Simulation summary

Li₁₀Sc₃TeBr₁₇ (I-4c2) / r²SCAN / formation energy with respect to competing phases: 27 meV atom⁻¹
lutetium oxychloride (R-3m) / r²SCAN / mass per unit volume: 6.65 g cm⁻³ / formation energy with respect to competing phases: -94 meV atom⁻¹ / atomisation energy per atom: 6.21 eV per atom
lithium ruthenium nitride (LiRuN) (P6₃mc) / GGA-PBEsol (remark: doubtful) / static dielectric constant κ: 28.9
sodium indium selenide (NaInSe₂) (R-3m) / HSEsol / calculated minimum vertical gap between the valence and conduction bands: 2.11 eV / mass per unit volume: 5.24 g cm⁻³ / formation energy with respect to competing phases: -45 meV atom⁻¹
CuAlO₂ doped to 10^16 cm⁻³ with lithium and prepared at a growth temperature of 1100 °C, a copper share of 0 and an anion share of 1 / HSE06 defect energies in mass-action equilibrium / log₁₀ of the solubility C_sol in cm⁻³: 18.27 / supersaturation in energy terms: -0.619 eV
CSi2N4 (P21/m) / GGA-PBEsol / static dielectric constant κ: 15.6
Li2CdGeSe4 (P-42m) / HSEsol / calculated minimum vertical gap between the valence and conduction bands: 1.90 eV / mass per unit volume: 4.44 g cm⁻³ / formation energy with respect to competing phases: 30 meV atom⁻¹ [experiment: Li2CdGeSe4 (Pna21): band gap 2.5 eV (powder, diffuse reflectance); Li2CdGeSe4 (orthorhombic): density 4.357 g/cm³ (calculated from X-ray cell)]
thallium chromium sulfide (TlCr₃S₅) (C2/m) / r²SCAN / net magnetic moment μ: 0.00 μB per atom
strontium bismuth cobalt oxide (SrBiCo₂O₆) (P1) / r²SCAN / max. atomic moment: 2.63 μB / magnetization: 0.51 T / ferromagnetic stabilization energy relative to the lowest competing magnetic order: 12 meV per magnetic atom
Ni-Pt-In-Sn compound NiPtIn₂Sn₂ (P-4m2) / r²SCAN / mass per unit volume: 9.56 g cm⁻³ / formation energy with respect to competing phases: 9 meV atom⁻¹ / atomisation energy per atom: 3.98 eV per atom / DOS at the Fermi level: 0.36 per eV per atom
Al-Co-Cu compound AlCoCu₂ (P4mm) / GGA-PBEsol / in-plane Drude plasma frequency: 4.703 eV / ħω_p,c: 3.667 eV / directionally averaged resistivity–mean free path product: 11.63 10⁻¹⁶ Ω m² / in-plane ρ0 × λ (⊥ c): 10.33 10⁻¹⁶ Ω m² / ρλ figure of merit for c-axis transport: 15.53 10⁻¹⁶ Ω m² / Poisson's ratio νH in the Hill approximation: 0.359
Ti-Mo compound TiMo (Pm-3m), on the lattice of TiRu / GGA-PBEsol / D(E) averaged from about 0.2 eV below to about 0.2 eV above EF: 1.470 states/eV per atom / average vF: 4.698 10⁵ m/s / direction-averaged Drude plasma frequency: 9.355 eV / directionally averaged resistivity–mean free path product: 3.490 10⁻¹⁶ Ω m²
L12 Ni₃Ge, +2.4% uniaxial strain along [111] / GGA-PBE / calculated E_gap: 0.00 eV
GaAs:Zn ([Zn] = 10^17.4 cm⁻³, growth temperature 400 °C, anion share 0.5) / VASP (PBEsol with hybrid band edges) / log10 of the p-type carrier density in 1/cm³: 17.36 / log₁₀ of the solubility C_sol in cm⁻³: 18.75 / supersaturation in energy terms: -0.366 eV
CaTaN2 (P63/mmc) / r²SCAN / mass per unit volume: 8.61 g cm⁻³ / formation energy with respect to competing phases: 29 meV atom⁻¹ / atomisation energy per atom: 6.32 eV per atom / DOS at the Fermi level: 0.32 per eV per atom
Gd-Sc-Pd compound GdScPd (P-62m) / GGA-PBE / cell volume per atom: 23.6 Å3/atom